Values from experiment

| compound | volume of the conventional unit cell, measured |
|---|---|
| CuI (γ, F-43m, Z = 4) | 227 Å³, or 28.37 Å³ per atom |
| Sb2S3 (Pnma, 20 atoms per cell, 225 K, diffraction) | 486.7 Å³, or 24.33 Å³ per atom |
| U3Bi4 (Th3P4 type, I-43d, 28 atoms per cell, x-ray diffraction) | 820 Å³, or 29.29 Å³ per atom |
| KZn2BCl2O3 (R32, hexagonal axes, Z = 3, 293 K, X-ray diffraction) | 562.7 Å³, or 20.84 Å³ per atom |